{"formula": "Ag1 Au2 Cs4 Cu1", "sg": "Pmm2", "xc": "MACE-MPA-0 (machine-learned potential)", "formation energy from the elements [eV per atom]": -0.08}
{"formula": "Hf1 N4 Ta1 Y2", "sg": "P2/m", "xc": "DFT-r2SCAN", "formation energy from the elements [eV per atom]": -1.76}
{"formula": "TiSn2O4", "sg": "P42/mbc", "xc": "DFT-PBEsol", "formation energy from the elements [eV per atom]": -2.09}
{"formula": "antifluorite Rb2O", "sg": "Fm-3m", "xc": "HSEsol", "formation energy from the elements [eV per atom]": -0.93, "expt.": "formation enthalpy -339 kJ/mol (298 K, Kubaschewski thermochemical tables)"}
{"formula": "O4 Sb1 Sc1", "sg": "Cmmm", "xc": "DFT-r2SCAN", "formation energy from the elements [eV per atom]": -2.55}
{"formula": "Ba2 O6 Ru1 Sm1", "sg": "Fm-3m", "xc": "DFT-r2SCAN", "formation energy from the elements [eV per atom]": -2.69}
{"formula": "Fe2 V3", "sg": "C2/m", "xc": "DFT-PBEsol", "formation energy from the elements [eV per atom]": -0.14}
{"formula": "Dy1 Na2 Tb1 Te4", "sg": "P2/m", "xc": "r2SCAN+rVV10", "formation energy from the elements [eV per atom]": -1.57}
{"formula": "MgNiP", "sg": "P63/mmc", "xc": "DFT-r2SCAN", "formation energy from the elements [eV per atom]": -0.61}
{"formula": "LiCa2PaTe4", "sg": "P2/m", "xc": "r2SCAN+rVV10", "formation energy from the elements [eV per atom]": -1.44}
{"formula": "Br6 In1 K1 Zr1", "sg": "P-31c", "xc": "r2SCAN+rVV10", "formation energy from the elements [eV per atom]": -1.48}
{"formula": "Ni5(PO4)4", "sg": "P-1", "xc": "r2SCAN+U", "formation energy from the elements [eV per atom]": -1.89}
{"formula": "O2 Te1 Yb2", "sg": "P-3m1", "xc": "DFT-r2SCAN", "formation energy from the elements [eV per atom]": -2.84}
{"formula": "Cd1 Li2 Si1 Te4", "sg": "Pmn21", "xc": "HSE06+D3", "formation energy from the elements [eV per atom]": -0.59}
{"formula": "Be1 Eu3 O5", "sg": "Pnma", "xc": "DFT-r2SCAN", "formation energy from the elements [eV per atom]": -3.18}
{"formula": "B4 Gd1 Mo1", "sg": "Pbam", "xc": "DFT-r2SCAN", "formation energy from the elements [eV per atom]": -0.64}
{"formula": "ecandrewsite (ZnTiO3)", "xc": "SevenNet-l3i5 (machine-learned potential)", "formation energy from the elements [eV per atom]": -2.38, "expt.": "formation enthalpy -309.1 kcal/mol (298 K)"}
{"formula": "FePd4PtP", "sg": "P4/mmm", "xc": "DFT-r2SCAN", "formation energy from the elements [eV per atom]": -0.40}
{"formula": "Co2 P1", "sg": "Fm-3m", "xc": "AM05", "remark": "doubtful: it includes the strain energy of another functional's geometry", "formation energy from the elements [eV per atom]": -0.68, "expt.": "Co2 P1 (Pnma): formation enthalpy -44.8 kcal/mol (298 K)"}
{"formula": "A15 V3Ir", "sg": "Pm-3n", "xc": "DFT-r2SCAN", "formation energy from the elements [eV per atom]": -0.56}
{"formula": "Mg2 O3 Zn1", "sg": "Immm", "xc": "DFT-HSE06", "formation energy from the elements [eV per atom]": -2.34}
{"formula": "Al1 Mo2 O6", "sg": "P42/mnm", "xc": "DFT-HSE06", "formation energy from the elements [eV per atom]": -2.22}
{"formula": "CaLa4Al2", "sg": "R-3m", "xc": "DFT-r2SCAN", "formation energy from the elements [eV per atom]": -0.22}
{"formula": "In1 Os2 Pa2", "sg": "P4/mbm", "xc": "DFT-r2SCAN", "formation energy from the elements [eV per atom]": -0.40}